In the gas phase, thulium (Tm) has a first ionization energy of 6.18 eV as a free atom. The first ionization energy of Cm is 5.99 eV. Carbon (C)'s first ionization energy is 11.26 eV. Actinium (Ac) has a first ionization energy of 5.38 eV. The element titanium (Ti) has a first ionization energy of 6.83 eV. Gadolinium (Gd)'s first ionization energy is 6.15 eV. Zinc (Zn) has a first ionization energy of 9.39 eV. What is the first ionization energy of nitrogen (N)? It is 14.53 eV. For thorium (Th), the first ionization energy is 6.31 eV. The first ionization energy of the astatine (At) atom is 9.32 eV.